[r2SCAN+U] CrMoF5 in P2_1/c: energy above the convex hull = 138 meV atom⁻¹, mass density = 3.92 g/cm³
[r2SCAN+rVV10] RbMgI3 in Pnma, at 300 K: lattice thermal conductivity along the a axis = 0.54 W/mK, κ_lat (b axis) = 1.0 W/mK, lattice part of the thermal conductivity along c = 0.42 W/mK
[r2SCAN meta-GGA] YbRhIn2 in Cmcm (remark: metallic, and in good metals electrons carry most of the heat): Pugh's ratio B/G = 2.75, longitudinal wave velocity = 3.56 km/s, transverse speed of sound = 1.76 km/s, mean acoustic wave velocity = 1.98 km/s, TD = 211 K, minimum lattice contribution to the thermal conductivity = 0.51 W/mK
[r2SCAN meta-GGA] ZrZn2Ge2 in Cmcm: atomic volume = 17 Å3/atom
[r2SCAN meta-GGA] Zn2Ga5Al4 in P-1: width of the hyperbolic frequency range = 0.00 eV, average imaginary part of the interband relative permittivity (800–2500 nm) = 92
[r2SCAN+rVV10] rock salt-structured TiN(001) with an AgMg(110) overlayer: work of separation = 1.19 J m⁻², work of adhesion (limited to the metal's work of cohesion) = 1.19 J m⁻², contact angle = 84.5 °, equilibrium interfacial distance d0 = 2.60 Å
[HSE06 with spin–orbit coupling] Ca3Te2Se in Immm, electron carriers: thermoelectric power at 600 K and a carrier density of 1e+18 cm⁻³ = -572 μV/K, thermoelectric power at 600 K and a carrier density of 1e+19 cm⁻³ = -374 μV/K, thermoelectric power at 600 K and a carrier density of 1e+20 cm⁻³ = -186 μV/K, thermoelectric power at 600 K and a carrier density of 1e+21 cm⁻³ = -54 μV/K
[r2SCAN+rVV10] C10H6Cl6CuN2 in C2/c: zz component of the Cu electric-field-gradient tensor in its principal axis system = -9.07 ×10²¹ V/m², (Vxx − Vyy)/Vzz at the Cu site = 0.40, unsigned quadrupole coupling constant (QCC) of Cu = 48.3 MHz, highest ν_NQR(Cu) = 24.8 MHz, zz component of the N electric-field-gradient tensor in its principal axis system = -5.23 ×10²¹ V/m², (Vxx − Vyy)/Vzz at the N site = 0.25
[r2SCAN meta-GGA] Mg2Co5PtB2 in P4/mbm: modulus of the Pt atomic spin moment with SO coupling = 0.46 μ_B, net μ_spin (SOC) = 4.11 μB per formula unit
[r2SCAN meta-GGA] Ir4Pt in I4/m: DOS(EF) = 0.99 per eV per atom
[PBEsol+DMFT] VFeCoRh in Pmmm: highest long-lived on-site d-electron moment in the paramagnetic (PM) phase = 0.942 μ_B, instantaneous d-shell moment (maximum over sites) = 2.015 μ_B, QP mass enhancement = 1.944
[r2SCAN meta-GGA] HfTiRhIr in F-43m: average Bader charge of Hf = 1.71 e, average Bader charge of Ti = 1.50 e, average Bader charge of Rh = -1.23 e, average Bader charge of Ir = -1.98 e
[r2SCAN shifted to the HSE06 gap] Li4GaOsO6 in C2: refractive index at 589 nm normal to the ab plane = 2.05, refractive index for 589 nm light polarised at an angle of 24° to the b-axis = 2.19, 589 nm refractive index along an indicatrix axis inclined at 24° to a = 2.31
[HSE06 with spin–orbit coupling] Cs2SrV4O12 in P4/mmm, holes: max. power factor/τ (T = 300 K) = 7.3 ×10¹⁰ W/(m K² s), max. power factor/τ (T = 600 K) = 17 ×10¹⁰ W/(m K² s), max. power factor/τ (T = 900 K) = 27 ×10¹⁰ W/(m K² s)
[r2SCAN meta-GGA] a-Zr0.6B0.25N0.15 (remark: a learned potential made the glass): ρ = 6.178 g/cm³, formation energy E_f = -0.703 eV per atom
[HSE06 with spin–orbit coupling] NaPTeO5 in P-1, holes in the valence band: thermoelectric power at 900 K and a carrier density of 1e+18 cm⁻³ = 743 μV/K, thermoelectric power at 900 K and a carrier density of 1e+19 cm⁻³ = 545 μV/K, thermoelectric power at 900 K and a carrier density of 1e+20 cm⁻³ = 347 μV/K, thermoelectric power at 900 K and a carrier density of 1e+21 cm⁻³ = 154 μV/K
[r2SCAN meta-GGA] hexagonal close-packed Al (10-11) surface, Al termination above Al: surface relaxation Δz of the outer Al atoms (relative to the slab center, outward positive) = 0.01 Å
[r2SCAN meta-GGA] SrPdAl4 in Cmcm: zz component of the Sr electric-field-gradient tensor in its principal axis system = 4.66 ×10²¹ V/m², (Vxx − Vyy)/Vzz at the Sr site = 0.32, unsigned quadrupole coupling constant (QCC) of Sr = 34.4 MHz, highest ν_NQR(Sr) = 5.68 MHz, zz component of the Pd electric-field-gradient tensor in its principal axis system = 1.97 ×10²¹ V/m², (Vxx − Vyy)/Vzz at the Pd site = 0.94
[r2SCAN meta-GGA] Sm4Co3Ga16 in P4/mmm: elastic shear modulus = 66 GPa, Young's modulus = 160 GPa
[r2SCAN meta-GGA] Ba3Sb2O8 in R-3m: mass density = 5.69 g/cm³, energy above the convex hull of competing phases = 60 meV atom⁻¹, crystal binding energy relative to isolated atoms = 4.91 eV per atom
[r2SCAN+U shifted to the HSE06 gap] CsNiPO4·6H2O in F-43m: threshold energy for direct absorption of 10 per micrometer = 7.87 eV, α_direct at λ = 589 nm = 0.00 per μm, η_max of an ideal 0.5 μm thick solar cell (direct transitions only) = 0.0 %
[r2SCAN+DMFT at 600 K with a fixed double counting, paramagnetic] MgFeRuSi in F-43m, double counting: fixed, bands: r2scan, kelvin: 600: DMFT gap in the paramagnetic phase = 0.0 eV, largest PM-state long-lived site magnetic moment along one axis calculated with DMFT = 0.83 μ_B, maximum DMFT instantaneous local moment √⟨m_z²⟩ = 1.80 μ_B
[r2SCAN with spin–orbit coupling] RbCu2TaTe4 in Ama2, holes in the valence band (remark: The undoped crystal's own electrons and holes change the coefficient by 10 μV/K or more up to 10¹⁸ per cm³ at 900 K, and the second set's often at heavier doping and lower temperature too. Those values hang on the gap, and on giving electrons and holes the same relaxation time. r2SCAN usually makes a gap too narrow. HSE06 gives these bands a gap of 1.70 eV): thermoelectric power at 600 K and a carrier density of 1e+18 cm⁻³ = 632 μV/K, thermoelectric power at 600 K and a carrier density of 1e+19 cm⁻³ = 434 μV/K, thermoelectric power at 600 K and a carrier density of 1e+20 cm⁻³ = 244 μV/K, thermoelectric power at 600 K and a carrier density of 1e+21 cm⁻³ = 88 μV/K
[r2SCAN meta-GGA] YMg8Ni4 in I4/mmm: reflectance trough wavelength = 600 nm, reflectance at the local minimum of the reflection spectrum = 54 %
[r2SCAN meta-GGA] CdTe in F-43m, B_i diffusion, zinc-blende, q = +3: 3D migration energy barrier Em = 1.03 eV
[r2SCAN+rVV10] α-AgGaO2 in R-3m: bulk modulus B0 = 166 GPa; vs expt.: bulk modulus 169 GPa (3-layer polytype, powder, synchrotron XRD to 9.7 GPa)
[r2SCAN meta-GGA] LaZr2Si4 in Immm: Si 3p PDOS per atom integrated over occupied states = 2.8, Si 3p-band center vs. EF (occupied states) = -3.94 eV
[DFT (PBEsol)] Cs2BaCa2Se4 in C2/m: direction-averaged optical dielectric constant = 4.249, zero-frequency electronic refractive index (directional average) = 2.061
[HSE06 hybrid DFT] La2InTe in R-3m: computed band gap = 0.0 eV
[r2SCAN+D4] ordered AgBr0.5Cl1.5 in Pm, nanosheet, 5 layers: cleaving energy = 0.2 J m⁻²
[r2SCAN+rVV10 with HSE06 band edges] Ni2Si(001) (Pnma) contact to Al4CO4(110) (Cmc2_1) (remark: this method failed a lab check: a barrier's change between two metals on one substrate): n-type SBH = 2.35 eV, p-type SBH = 2.86 eV
[r2SCAN with HSE06 band edges] Cu2BeSiS4 in I-42m, Cu on Be's site, in the growth that favours it most (remark: further charges may be stable): formation energy with the Fermi level at midgap = -0.52 eV